In7RhGeO8 in F-43m was studied in r2SCAN+SOC (remark: The undoped crystal's own electrons and holes change the coefficient by 10 μV/K or more up to 10¹⁹ per cm³ at 900 K, and the second set's often at heavier doping and lower temperature too. Those values hang on the gap, and on giving electrons and holes the same relaxation time. r2SCAN usually makes a gap too narrow. HSE06 gives these bands a gap of 1.66 eV; The holes are so heavy that they may hop rather than move in bands, which the calculation assumes), where its thermoelectric power of the undoped crystal at 900 K equals -498 μV K⁻¹.

Cl6 Pb1 Sn1 in #148 was studied in r2SCAN+rVV10, where its electron occupation of the 3p subshell per chlorine atom equals 5.4 and its DOS-weighted average of E − E_VBM over occupied Cl 3p states equals -1.61 eV.

Within MACE-MPA-0 (machine-learned potential), K3SbO4 in P-43n is found to have a minimum optical phonon frequency ω_min at the Γ point (imaginary modes negative) of -39.14 cm-1.

Measurements on NbBe12 (I4/mmm) find a shear modulus of 85.8 GPa (D2b, highly anisotropic compound), a Young's modulus of 220 GPa (tetragonal, polycrystal), a Poisson's ratio of 0.291 (D2b, highly anisotropic compound), a density of 3 g/cm³ and a bulk modulus of 177 GPa (D2b). Within r2SCAN, NbBe12 in I4/mmm is found to have a modulus of rigidity (G) of 149 GPa, a Young's modulus (Y) of 328 GPa, a Poisson's ratio of 0.10, a volumetric mass density of 2.97 g/cm³, a bulk modulus (K) of 137 GPa and a universal anisotropy index A^U of 0.22.

The (110) surface of Mg2RuH6 in Fm-3m (ending in half a plane of H over Mg2RuH2) was studied in r2SCAN, where its outward relaxation of surface H atoms relative to the slab center equals -0.04 angstrom.

Ba2 N3 P1 in #2 was studied in r2SCAN, where its E above hull equals 0.0 meV per atom, its E_coh equals 4.75 eV per atom and its volumetric mass density equals 5.58 g/cm³.

Within HSE06, AgBSe2 in Cc (at 2 GPa) is found to have a minimum optical phonon frequency ω_min at the Γ point (imaginary modes negative) of 30.55 cm-1.

Within r2SCAN with HSE06 band edges, a bismuth-on-neodymium antisite (Bi(Nd)) in Bi2 I1 Nd1 O4 in #123 (remark: further charges may be stable; 4f levels left out) is found to have a trap level E_t − E_v (+2/+1) of 0.22 eV, a trap depth E_c − E_t (+2/+1) of 1.82 eV, a trap level E_t − E_v (+1/0) of 0.24 eV and a trap depth E_c − E_t (+1/0) of 1.80 eV.

When unstrained TiGe2 (Fddd) is measured, the volume is 15.97 Å³/atom (diffraction). Within PBEsol, C54 titanium digermanide in #70 (-1.5% [010] uniaxial strain) is found to have a volume per atom of 15 Å³/atom.

Within r2SCAN+SOC, hole-type charge carriers in silver tetrafluoroaurate in #140 (remark: The undoped crystal's own electrons and holes change the coefficient by 10 μV/K or more up to 10¹⁹ per cm³ at 900 K, and the second set's often at heavier doping and lower temperature too. Those values hang on the gap, and on giving electrons and holes the same relaxation time. r2SCAN usually makes a gap too narrow. HSE06 gives these bands a gap of 2.66 eV; The holes are so heavy that they may hop rather than move in bands, which the calculation assumes) is found to have a peak relaxation-time-normalized power factor at 300 K of 12 ×10¹⁰ W/(m K² s), a peak relaxation-time-normalized power factor at 600 K of 14 ×10¹⁰ W/(m K² s) and a peak relaxation-time-normalized power factor at 900 K of 14 ×10¹⁰ W/(m K² s).

Within rVV10, S1 Se5 Zr3 in #156 ((0001)-plane biaxial strain: +2%, cell clamped out of plane) is found to have a computed E_gap of 0.4 eV.

Br3 Hg1 In3 in #148 was studied in r2SCAN+rVV10, where its computed lowest direct energy gap with spin–orbit effects equals 1.06 eV.

In the lab, ReO3 (Pm-3m) at ambient pressure shows a resistivity of 10 μΩ cm (300 K). cubic rhenium trioxide (at a pressure of 3 GPa) was studied in PBEsol, where its bulk resistivity at room temperature equals 5 μΩ-cm.

MnPd4Au in Cmmm was studied in r2SCAN, where its total magnetic moment per atom equals 0.0 μ_B/atom.

Within r2SCAN, Ca5AgO6 in C2/m is found to have a stiffness coefficient c46 of -3.6 GPa.

Within r2SCAN+rVV10, Cr1 Mn1 S4 in #12 is found to have an interband contribution to ε_2 at 3 eV of 11 and an interband contribution to ε_2 at 5 eV of 6.9.